compound & symmetry & case & method & cell volume per atom [Å3/atom] & lab value \\
\hline
tetragonal Gd2SbO4Cl & I4/mmm & - & r²SCAN+rVV10 & 16.3 & - \\
monoclinic Si3As2 & C2/m & - & DFT-r2SCAN & 22.7 & - \\
zinc-blende ZnSe & - & +2% biaxial strain in the (111) plane & DFT-PBEsol & 22.9 & unstrained ZnSe (F-43m): volume 22.76 Å³/atom (diffraction) \\
rhombohedral BaCN2 & R-3m & - & r²SCAN+rVV10 & 20.2 & - \\
triclinic KNbWO6 & P1 & - & DFT-r2SCAN & 15.7 & - \\
cubic Zr & Fm-3m & - & DFT-PBEsol & 22.3 & Zr (Im-3m): volume 23.72 Å³/atom (diffraction) \\
monoclinic CsPdBr3 & C2/m & - & r²SCAN+rVV10 & 35.1 & - \\
cubic MgAuP & F-43m & - & DFT-r2SCAN & 18.8 & - \\
NaCl-type CsF & - & - & DFT (LDA) & 24.6 & volume 27.11 Å³/atom (diffraction) \\
orthorhombic Co2Ni3Si10 & Immm & +1% biaxial strain in the (001) plane & DFT-PBEsol & 12.9 & - \\
monoclinic CsAuSe3 & C2/c & - & r²SCAN+rVV10 & 31.2 & volume 31.67 Å³/atom (diffraction) \\
cubic Na2S & - & -1% biaxial strain in the (001) plane & DFT (LDA) & 21.7 & unstrained Na2S (Fm-3m): volume 23.39 Å³/atom (diffraction) \\
trigonal CSi3 & P3m1 & - & DFT-PBEsol & 14.3 & - \\
Sm7Ag33In8 & R3m & - & DFT-r2SCAN & 20.3 & - \\
stishovite (SiO2) & - & - & DFT-PBEsol & 8.0 & volume 7.76 Å³/atom (diffraction) \\
orthorhombic InMoF6 & Imma & - & DFT-r2SCAN & 21.2 & - \\
rock-salt NbC & Fm-3m & +3% biaxial strain in the (001) plane & DFT-PBEsol & 11.6 & unstrained NbC (Fm-3m): volume 11.16 Å³/atom (diffraction) \\
tetragonal Mn2RhH & I-4m2 & - & DFT-r2SCAN & 11.5 & - \\
tetragonal BeZnS2 & P-4m2 & - & PET-OMAD-S (machine-learned potential) & 16.6 & - \\
GeSiC2 & R3m & - & PET-MAD-S 1.6 (machine-learned potential) & 11.1 & - \\
α-GaN & - & -1% uniaxial strain along [0001] & GFN1-xTB (tight binding) & 12.9 & unstrained GaN (P63mc): volume 11.52 Å³/atom (diffraction) \\
B2 MgAg & - & - & DFT-PBEsol & 17.6 & volume 18.16 Å³/atom (diffraction) \\
orthorhombic Ti2TaO6Br & Cmcm & - & r²SCAN+rVV10 & 13.7 & - \\
hexagonal NaSrAs & P6_3/mmc & - & HSEsol & 26.1 & NaSrAs (P-62m): volume 27.04 Å³/atom (diffraction) \\
K3ScBr6 & R-3 & - & r²SCAN+rVV10 & 34.6 & - \\
hexagonal CdSe & P6_3/mmc & - & DFT-PBEsol & 22.7 & CdSe (P63mc): volume 28.05 Å³/atom (diffraction) \\
monoclinic Cs2CoFeO6 & Pm & - & r²SCAN+U & 20.4 & - \\
monoclinic (C2H8N)2(Br2)Br2 & C2/m & - & r²SCAN+D4 & 12.6 & - \\
MnCoZnGe & I-4m2 & - & DFT-r2SCAN & 13.0 & - \\
TaNb & Pm-3m & - & MACE-MPA-0 (machine-learned potential) & 18.3 & - \\
hexagonal RbCaYF6 & P-6 & - & DFT-HSE06 & 13.9 & - \\
fluorite-type HgF2 & - & - & optB88-vdW & 14.7 & volume 14.17 Å³/atom (diffraction) \\